With r2SCAN+rVV10, we obtain for a film of TaN(10-10) (P-6m2) on cubic ZnAl2O4(100) a minimum distance across the interface d_min of 1.86 Å and a dipole potential step across the interface of 1.43 eV. Calculations on VMnPd2 (P4/mmm) with r²SCAN yield a N(E_F) of 0.69 per eV per atom. With r²SCAN, we obtain for Mo2Nb (I4/mmm) an imaginary part of the interband dielectric function at 3 eV of 22 and an imaginary part of the interband dielectric function at 5 eV of 20. With r2SCAN+rVV10, we obtain for a film of L12 VIr3(110) on tetragonal CuInS2(110) (remark: this method failed a lab check: work of separation) a work of separation of 2.94 J m⁻². With r²SCAN, we obtain for Y5PS4 (I4/m) a stiffness coefficient c11 of 204 GPa, a stiffness coefficient c12 of 54.4 GPa, a stiffness coefficient c13 of 29.3 GPa, a stiffness coefficient c33 of 237 GPa, a stiffness coefficient c44 of 35.6 GPa and a stiffness coefficient c66 of 57.5 GPa. With r2SCAN+U, we obtain for UCaGe2O7 (C2) a magnetization of 0.14 T. With r²SCAN, we obtain for Nb4CaO6 (P4/mmm) a wavelength of the dip in R(λ) of 460 nm and a reflectivity at the dip of 30 %. Calculations on rhombohedral lanthanum orthoferrite with r2SCAN+U yield a ΔE_f of -2.84 eV/atom. Measurements on LaFeO3 (Pnma) find a formation enthalpy of -1351 kJ/mol (compiled experimental thermochemistry). With HSE, we obtain for Ga4NPSbAs (I-4) a mean atomic volume of 19.8 Å3/atom. Calculations on Cd2Sc (P6/mmm) with LDA yield a calculated E_gap of 0.00 eV. With r²SCAN, we obtain for Cu2O (I41/amd) a highest infrared-active longitudinal optical mode frequency of 662 cm⁻¹. With r2SCAN with HSE06 band edges, we obtain for a N_O center in monazite-type bismuth(III) arsenate (Wyckoff 4e, x = 0.36, y = 0.6, z = 0.03) a charge-state transition level (+1/0) referenced to the VBM of 1.01 eV, a donor ionization energy (+1/0) of 3.81 eV, an acceptor ionization energy (0/-1) of 1.58 eV and a charge-state transition level (0/-1) under the CBM of 3.24 eV. Calculations on Mg3CrN4 (Pmn21) with r²SCAN yield a stiffness coefficient c44 of 67.0 GPa, a stiffness coefficient c55 of 71.6 GPa and a stiffness coefficient c66 of 54.6 GPa. With HSE, we obtain for C6H12N2O5 (C2/c) a calculated lowest direct bandgap of 7.32 eV and a calculated band gap with SOC of 7.20 eV. With r²SCAN, we obtain for K3Cu(CN)4 (tripotassium tetracyanocuprate) (R3c) a bulk modulus of 18 GPa. Calculations on Pt3O4 (triplatinum tetroxide) (Pm-3n) (-1.5% uniaxial deformation along [001]) with SG4 yield a mean atomic volume of 12.3 Å3/atom. Calculations on TcNa5O4F2 (Amm2) with r²SCAN yield a splitting between the top valence band and the next same-spin band of 0.13 eV. Calculations on FeBaPoO6 (C2) with HSE yield a calculated lowest direct bandgap of 1.90 eV and a calculated band gap with SOC of 1.78 eV. With r²SCAN, we obtain for CaPt4P6 (C2/c) a calculated lowest direct bandgap of 0.64 eV and a calculated band gap with SOC of 0.47 eV. Calculations on C7H7Cl2NO2S (P-1) with r2SCAN+rVV10 yield a band gap pressure coefficient of -107 meV/GPa, a calculated band gap volume deformation potential of 1.30 eV, a calculated dE_g^dir/d ln V of 1.04 eV and a bulk modulus of 12.2 GPa. Calculations on KIF2 (P63/mmc) with PET-MAD-S 1.6 (machine-learned potential) yield a ΔE_f of -2.07 eV/atom. Calculations on PbSeS (P-4m2) with rev-vdW-DF2 yield a DOS near E_F (about ±0.2 eV) of 0.321 states/eV per atom. With PBEsol+DMFT, we obtain for CuPt4Fe3 (P4/mmm) a largest long-lived d-shell local moment in the paramagnetic state of 2.588 μB and a highest instantaneous on-site magnetic moment of the d electrons of 2.821 μB. Calculations on Cu3Ru (Cmmm) with BEEF-vdW yield a ΔE_f of 0.16 eV/atom.